Computed values

RhIn5 (I4/mcm), Mg substituting for In (10-fold site), 1 in 20
functional: DFT-r2SCAN
density of states within about 0.4 eV of the Fermi energy: 0.415 states/eV per atom

orthorhombic Lu6Ni2Sn (Immm, #71)
functional: DFT-r2SCAN
V/N: 23 Å³/atom
measured: volume = 22.88 Å³/atom (diffraction)